DFT results

Crystal; Symmetry; System; experiment; Functional; Result
rock-salt MgS; Fm-3m; +3% uniaxial strain along [110]; -; DFT-PBE; calculated smallest direct gap 3.292 eV
Cd2AsBr; -; sheet, parallel-stacked bilayer, Cd on top of Br; -; SevenNet-l3i5+D3(BJ) (machine-learned potential); interlayer binding energy of the bilayer 0.236 J m⁻²
rhombohedral Sb; R-3m; biaxial ε_∥ = -2%, (0001) plane; unstrained Sb (R-3m): volume 30.14 Å³/atom (diffraction); PET-OMAD-S (machine-learned potential); mean atomic volume 29.2 A^3/atom
ZrVSb; P4/nmm; (110) slab; -; r²SCAN+rVV10; surface energy 1.56 J m⁻²
Pd3Ga5Si; Imm2; -; -; DFT-r2SCAN; mean atomic volume 16.9 A^3/atom
TaMn4GaAl2; I4/mmm; -; -; DFT-r2SCAN; formation enthalpy -0.21 eV/atom
CoPd; P-6m2; -; CoPd (alloy, Fm-3m): saturation moment per atom 1.165 μB (magnetic induction); DFT-PBE; net magnetic moment μ 1.12 μB per atom
ThCoB4; Cmmm; -; -; DFT-r2SCAN; "maximum local magnetic moment 1.40 μ_B; μ_0M 0.00 T; absolute spin polarisation at the Fermi level 0.0 %; energy of the lowest non-ferromagnetic order relative to the ferromagnetic state -45 meV per magnetic atom"
Ag2YScO4; C2/m; -; -; DFT-PBE; formation enthalpy -2.26 eV/atom
Rb2ZnTiO4; Cc; -; -; DFT-r2SCAN; formation enthalpy -2.37 eV/atom
rock salt SnSe; -; -; "a = 6.02 Å (halite, 298 K); SnSe (Pnma): density 6.179 g/cm³"; DFT-PBEsol; "D_calc 6.231 g/cm^3; mean NN distance 2.975 Å; lattice parameter along the a axis 5.951 Å; average of the 6 shortest interatomic distances from the Sn site 2.975 Å"
GdIn4Te5; I4/m; -; -; r²SCAN+rVV10; mean atomic volume 31.2 A^3/atom
zinc blende ZnS; -; biaxial ε_∥ = -3%, (001) plane; unstrained ZnS (cubic, F-43m): electron mass 0.34 m_e; WC; electron band mass 0.17 m₀
LuOsC; P4/mmm; -; -; r²SCAN+rVV10; "maximum plasma energy ħω_p 9.48 eV; ratio of the highest to the intermediate plasma energy ħω_p 2.3"
Ta2RuPtSn2; P-4m2; -; -; DFT-PBE; mean atomic volume 20.2 A^3/atom
Cd2MgS2Se; P3m1; -; -; DFT-HSE06; calculated energy gap 1.99 eV
ordered W0.5Mo0.5B2; R3m; (11-20) slab, slab thickness = 4.5 Å; -; DFT-PBE; E_vac − E_F 5.06 eV
TaCoIr4; Amm2; -; -; DFT-PBE; net magnetic moment μ 0.19 μB per atom
B5SeS4; P-1; -; -; DFT-r2SCAN; ion-clamped dielectric constant (r²SCAN) 5.72
CaMg9O10; Pmmm; -; -; DFT-HSE06; calculated minimum direct band gap 6.14 eV
RhHg2; Fm-3m; -; RhHg2 (P4/mmm): volume 20.70 Å³/atom (diffraction); DFT-r2SCAN; mean atomic volume 21.3 A^3/atom
RuOsSi2; P4/mmm; -; -; DFT-PBEsol; bulk modulus B_0 297 GPa
cotunnite (PbCl2); -; -; volume 25.91 Å³/atom (diffraction); r²SCAN+rVV10; mean atomic volume 25.8 A^3/atom
tetragonal scheelite BiVO4; I4_1/a; -; -; DFT-HSE06; calculated energy gap 3.26 eV